Calculated properties

At the AM05 level, Si5S6 in C2/m (-0.8% uniaxial strain along [100]) shows a density of states within about 0.4 eV of the Fermi level of 0.297 states/eV per atom.
According to hybrid DFT (HSE06), Sr substituting for La in La2AuIn8 in P4/mmm (1 in 8) has a density of states within about 0.4 eV of the Fermi level of 0.366 states/eV per atom.
According to hybrid DFT (HSE06), KIn(BF4)2 in P-3 has a calculated least direct gap of 6.18 eV and a calculated band gap with spin-orbit coupling of 5.90 eV.
At the RPA+ on r²SCAN's orbitals level, interstitial Sn (Sn_i) diffusion in polar orthorhombic HfO2 (net charge 0) (remark: this method missed its lab check) shows a migration barrier (along [1 0 0]) of 1.46 eV.
According to r²SCAN+U, CoRuO4 in I41md has a field gradient Vzz (Co) of -2.21 ×10²¹ V/m², a field gradient's asymmetry (Co) of 0.64, a quadrupole coupling size (Co) of 22.4 MHz, a highest NQR line (Co) of 4.60 MHz, a field gradient Vzz (Ru) of 15.0 ×10²¹ V/m² and a field gradient's asymmetry (Ru) of 0.91.
At the DFT (r2SCAN) level, Y2Cu2Au in P4/mbm shows a volume of 19.8 Å³ per atom.
According to r²SCAN+D3(BJ), NbPt2S5Se in P3m1 has a density of 6.828 g/cm³, a mean distance to the nearest neighbour of 2.430 Å, a lattice constant a of 3.511 Å, a lattice constant c of 16.45 Å and a mean distance from the Nb site to its 6 nearest neighbours of 2.552 Å.
At the PET-OMat-S (machine-learned potential) level, TiNbMo2O6 in R3 (remark: doubtful: it relaxed to a cell whose proportions differ from the given one's by over 8%) shows a bulk modulus of 192 GPa.
At the r²SCAN with HSE06's shift level, a-In0.84Sn0.16O1.58 (remark: a learned potential made the glass) shows a refractive index at 633 nm of 2.161.
At the DFT-PBEsol level, ordered ScTe0.5Se0.5 in P63/mmc shows a bulk modulus of 82 GPa.
At the SCAN+rVV10 level, Fe7Ge in Fm-3m (on the lattice of Ni7Ge) shows a density of states within about 0.2 eV of the Fermi level of 0.725 states/eV per atom, a spin polarisation near the Fermi level of -50.45 % and a largest spin moment on one atom of 2.671 μB.
According to DFT (r2SCAN), SrAg3Al in Cmcm has a nearest neighbours (Ag–Al) of 2.70 Å and a nearest neighbours (Sr–Ag) of 3.21 Å.
According to DFT (r2SCAN), Cs3KCr2O8 in P-3m1 has an electron mass (in the ab plane) of 7.1 m_e and an electron mass (along c) of 4.3 m_e.
According to DFT (r2SCAN), WSi in P213 has a density of 12.24 g/cm³, a mean distance to the nearest neighbour of 2.433 Å, a lattice constant a of 4.862 Å and a mean distance from the W site to its 13 nearest neighbours of 2.782 Å.
According to r²SCAN+U, Li4CoRuO6 in C2 has an energy above hull of 6 meV/atom and a density of 4.63 g/cm³.
At the DFT (r2SCAN) level, CaEuCu2Sb2 in P-3m1 shows a quadrupole coupling size (Eu) of 19.9 MHz, a highest NQR line (Eu) of 5.96 MHz, a field gradient Vzz (Cu) of 6.90 ×10²¹ V/m², a field gradient's asymmetry (Cu) of 0.00, a quadrupole coupling size (Cu) of 36.7 MHz and a highest NQR line (Cu) of 18.4 MHz.
At the DFT (r2SCAN) level, AcRuPN in P4/nmm shows a field gradient Vzz (Ac) of -21.2 ×10²¹ V/m², a field gradient's asymmetry (Ac) of 0.00, a field gradient Vzz (Ru) of 1.56 ×10²¹ V/m², a field gradient's asymmetry (Ru) of 0.00, a quadrupole coupling size (Ru) of 17.3 MHz and a highest NQR line (Ru) of 5.19 MHz.
According to r²SCAN with HSE06 band edges, S on Zn's site in ZnAl2S4 in Fd-3m has a transition level above valence band (-1/-2) of 2.56 eV and a transition level below conduction band (-1/-2) of 0.87 eV.
At the DFT (r2SCAN) level, BaRuSn3 in I4mm shows a width of hyperbolic range of 0.00 eV and a mean interband ε2 from 800 to 2500 nm of 35.
At the r²SCAN+U level, Gd3UO4Cl4 in Pmm2 shows an electron mass (along b) of 1.7 m_e, an electron mass (along a) of 1.7 m_e and an electron mass (along c) of 24 m_e.
According to hybrid DFT (HSE06), TaMnPtRh in I-4m2 has a net moment of 0.00 μB per atom.
At the r²SCAN+rVV10 level, PtTh3Te2 (10-1) in C2/m shows a surface energy of 0.99 J/m².
According to DFT (r2SCAN), AuInS2 in P2/c has a calculated least direct gap of 1.35 eV and a calculated band gap with spin-orbit coupling of 0.90 eV.
According to r²SCAN with HSE06 band edges, a Hg-on-Cu antisite defect in CuHg2AlS4 in I-4 (in the growth that favours it most) (remark: further charges may be stable) has a formation energy with Fermi level in mid gap of 0.05 eV.
According to r²SCAN+rVV10, Ba3As2O in Pbam (at 300 K) has a frequency below which heat is carried in 100 nm grains (50%) of 52 cm-1 and a frequency below which heat is carried in 100 nm grains (90%) of 339 cm-1.
At the DFT (r2SCAN) level, Sr2MnN3 in P-1 shows an elastic constant (C44) of 64.6 GPa, an elastic constant (C55) of 44.1 GPa, an elastic constant (C66) of 33.3 GPa, an elastic constant (C14) of 2.0 GPa, an elastic constant (C15) of 0.2 GPa and an elastic constant (C16) of -3.6 GPa.
At the hybrid DFT (HSE06) level, In on Nb's site in InNbO4 in P2/c shows an emission width at 300 K (electron capture at charge -1) of 0.67 eV.
At the r²SCAN+SOC level, free holes in UH12C8O6 in P-1 shows a Seebeck coefficient at 300 K (doping 1e+18 per cm³) of 688 μV/K, a Seebeck coefficient at 300 K (doping 1e+19 per cm³) of 490 μV/K, a Seebeck coefficient at 300 K (doping 1e+20 per cm³) of 295 μV/K and a Seebeck coefficient at 300 K (doping 1e+21 per cm³) of 116 μV/K.
According to HSE06+BSE, KLa2NbO6 in C2/m (+2% biaxial strain in the (001) plane) (remark: doubtful) has a binding energy of the lowest direct exciton of 0.900 eV, an energy of the lowest bright exciton of 4.504 eV and a refractive index at 589 nm with excitons of 2.070.
According to DFT (r2SCAN), (CNS3Br)(AsF6) in P-1 has a r2SCAN gap without the coupling of 1.12 eV.
According to MS1, hcp Zn in P63/mmc (started as hcp) has a volume of 14.4 Å³ per atom. Experiment gives it a volume of 15.21 Å³/atom (diffraction).
At the DFT (r2SCAN) level, CsRbGa2As2O7 in Imm2 shows a quadrupole coupling size (Rb) of 21.8 MHz, a highest NQR line (Rb) of 11.1 MHz, a field gradient Vzz (Ga) of -2.79 ×10²¹ V/m², a field gradient's asymmetry (Ga) of 0.73, a quadrupole coupling size (Ga) of 11.5 MHz and a highest NQR line (Ga) of 6.27 MHz.